Crystal	Symmetry	System	expt.	Theory	Remark	Result
ordered K1.75Na0.25S	P-43m	-	-	GGA-PBEsol	-	ΔEf -1.06 eV per atom
rock-salt CsBr	Fm-3m	-	-	GGA-PBE	doubtful	directional harmonic mean hole mass ⟨1/mh*⟩⁻¹ 1.667 m0
hexagonal InGaO3	-	+0.8% axial strain in the [0001] direction	-	GGA-PBEsol	-	lowest Γ-point phonon frequency excluding acoustic modes (imaginary reported as negative) 81.69 cm-1; κl,avg (300 K) 21.41 W/mK; phonon thermal conductivity κph in the plane normal to c at 300 K 22.56 W/mK; c-axis lattice thermal conductivity at 300 K 19.09 W/mK; lattice thermal conductivity (κxx + κyy + κzz)/3 at 300 K with one isotope per element 21.50 W/mK
gallium monochloride	Cmcm	-	-	r2SCAN+rVV10	-	total magnetic moment per atom 0.00 μ_B/atom
Li2Ba	P6_3/mmc	-	-	r²SCAN	-	ΔEf 0.00 eV per atom
CuMn(BO3)2	P-1	-	-	r²SCAN	-	volume per atom 8.7 Å^3/atom
In2AlPSb2	I-4m2	-	-	GGA-PBEsol	doubtful: the gap is so narrow that the bands may be inverted	average electron effective mass 0.02 m0
ordered CuBr0.75Cl0.25	P-43m	-	-	PET-OMAD-S (machine-learned potential)	-	isotropic shear modulus μ (Hill approximation) 11.05 GPa; polycrystalline Young's modulus (Hill) 31.12 GPa; ω_max(Γ) of the simulation cell 226.1 cm-1; mixing energy relative to CuBr and CuCl in the F-43m structure 2.662 meV per atom; ν (Hill average) 0.408; polycrystalline longitudinal sound velocity 3.676 km s⁻¹
B1 magnesium sulphide	-	-	volume 17.61 Å³/atom (diffraction)	LDA	-	volume per atom 16.8 Å^3/atom
InGaAl2O6	R3	at 5 GPa	-	HSE06@PBE	-	calculated energy band gap 5.15 eV
Fe2BeSi	Fm-3m	spin polarization neglected	-	r²SCAN	-	volume per atom 9.5 Å^3/atom
Σ5(310) grain boundary of iridium doped with two oxygen atoms	-	-	-	PBE	-	GB energy -0.818 J/m²; energy change on solute segregation -1.75 eV per solute; expansion normal to the grain boundary 1.12 Å
Ca5Sb2Te3Cl10	P-3m1	-	-	HSE	-	calculated smallest valence-to-conduction band separation at the same k-point 1.14 eV
CsPb3LaTe5	R3m	-	-	HSE	-	calculated energy band gap 1.62 eV
B2 YCd	Pm-3m	-	-	GGA-PBE	-	density ρ 6.33 g cm⁻³; decomposition energy ΔEd (compound minus competing phases) -100 meV per atom; crystal binding energy relative to isolated atoms 2.83 eV per atom; electronic DOS g(EF) 1.18 per eV per atom
HgHfS3	C2/m	-	-	r2SCAN+rVV10	-	ΔEf -1.04 eV per atom